Simulation summary

Formula & Symmetry & System & Functional & Remark & Result & experiment \\
\hline
TaV2Al4 & I4/mmm & - & r²SCAN & - & volume 15.2 Å³ per atom & - \\
AgAlSiTe4 & No. 82 & (110) face & r2SCAN+rVV10 & may be polar & surface energy 0.59 J/m² & - \\
BTO & No. 20 & Cl at the O position (Cl_{O}), at (0, 0.52, 0.25) on the 4b Wyckoff position & DD-RSH-CAM & further charges may be stable & transition level above valence band (+1/0) 3.91 eV & - \\
thallium copper nickel chloride Tl2CuNiCl6 & No. 139 & - & r2SCAN+U & - & hole mass (in the ab plane) 1.3 m_e; hole mass (along c) 13 m_e & - \\
yttrium manganese ruthenium phosphide YMnRuP2 & No. 119 & - & r²SCAN & - & resistivity times mean free path along worst axis 38.4 ×10⁻¹⁶ Ω m² & - \\
magnesium indium gallium sulfide MgInGaS4 & No. 91 & - & r2SCAN+rVV10 & - & shear modulus 38 GPa; Young's modulus 99 GPa & - \\
Co2SbAsTe2 & P21 & - & PBEsol+U & doubtful: the gap is so narrow that the bands may be inverted & hole mass (harmonic mean over directions) 0.248 m_e & - \\
hcp Hf & P63/mmc & - & revPBE+D3 & - & isotropic shear modulus 60.3 GPa; isotropic Young's modulus 153 GPa; isotropic Poisson's ratio 0.272; elastic constant C11 192 GPa; elastic constant C12 71.3 GPa; elastic constant C13 67.9 GPa & shear modulus 55.8 GPa (polycrystal, 293 K), Young's modulus 138 GPa (hcp), Poisson's ratio 0.29 (298 K), C11 181 GPa (hexagonal, single crystal, 298 K), C12 77.2 GPa (hcp, single crystal, 298 K, contains 4.1 mass% Zr), C13 66.1 GPa (single crystal, 300 K) \\
intermetallic Zr2Sc2Co3Ga & No. 99 & 2/2 SL & r²SCAN & - & density of states within about 0.4 eV of the Fermi level 0.398 states/eV per atom; spin polarisation near the Fermi level 47.41 %; largest spin moment on one atom 1.403 μB & - \\
LuPdAl & P31m & Ag substituting for Pd (6-fold site), 1 in 9 & r²SCAN & - & substitution energy 1.63 eV & - \\
75.8SiO2·24.2Y2O3 glass & - & - & r2SCAN with HSE06's shift & a learned potential made the glass & computed Tauc gap 6.445 eV; refractive index at 633 nm 1.687 & - \\
C8H14Cl2Cu2N4S2 & No. 14 & - & r2SCAN+rVV10 & - & electron effective mass 16.00 electron masses & - \\
Heusler YCu2In & Fm-3m & - & r²SCAN & - & shear modulus 42.1 GPa; Young's modulus 110 GPa; Poisson ratio 0.31; density 7.66 g/cm³; hydrostatic bulk modulus 94.4 GPa; universal anisotropy index 0.13 & - \\
WS2 & P-6m2 & - & r2SCAN and r2SCAN+rVV10 & - & refractive indices for light polarised (across c) 3.583; refractive indices for light polarised (along c) 2.191 & WS2 (P63/mmc): refractive index 3.75 (at 1550 nm, in the basal plane, spectroscopic ellipsometry); WS2 (layered, uniaxial, P63/mmc): refractive index 2.44 (at 1550 nm, along c, spectroscopic ellipsometry) \\
RbH3P2O6 & No. 2 & - & r²SCAN & - & energy above hull 42 meV/atom; cohesive energy 4.43 eV/atom; density 2.57 g/cm³ & - \\
sodium silver rhodium fluoride NaAg2RhF6 & No. 148 & - & r²SCAN & - & field gradient Vzz (Na) 0.44 ×10²¹ V/m²; field gradient's asymmetry (Na) 0.00; quadrupole coupling size (Na) 1.11 MHz; highest NQR line (Na) 0.553 MHz; field gradient Vzz (Ag) 6.44 ×10²¹ V/m²; field gradient's asymmetry (Ag) 0.00 & - \\
sodium manganese bromide Na3MnBr6 & No. 15 & - & r2SCAN+U+rVV10 & - & Curie temperature 18 K; mean field temperature 27 K; Curie Weiss temperature 27 K; magnon bandwidth 6.1 meV; spin wave stiffness 22 meV Å²; exchange stiffness 0.13 pJ/m & - \\
L12 Ni3Sn & - & (001)-plane biaxial strain: +1%, cell clamped out of plane & HSE & - & computed band gap 0.00 eV & unstrained Ni3Sn (P63/mmc): band gap 0 eV (metallic, no gap) \\
intermetallic YHf2Fe9 & No. 166 & - & r2SCAN+SOC & - & orbital moments (spins along c, Y) -0.003 μB; orbital moments (spins along a, Hf) -0.040 μB & - \\
intermetallic SrPd7 & No. 225 & - & HSE & - & bulk modulus 124 GPa & - \\
HfNb3Se2 & C2/m & - & r2SCAN+rVV10 & - & shear modulus 58 GPa; Young's modulus 149 GPa & - \\
nickel titanium oxide Ni3TiO5 & No. 11 & - & r2SCAN+U & - & magnetic moment 0.00 μB per atom & - \\
Al2CS & No. 115 & Fe at the Al position (Fe_{Al}), growth conditions giving the lowest defect formation energy & r2SCAN with HSE06 band edges & - & formation energy with Fermi level in mid gap 2.01 eV & - \\
ruthenium aluminum phosphide Ru4Al3P & No. 47 & - & r²SCAN & - & permittivity at 633 nm (ε1) 6.6; permittivity at 633 nm (ε2) 7.4 & - \\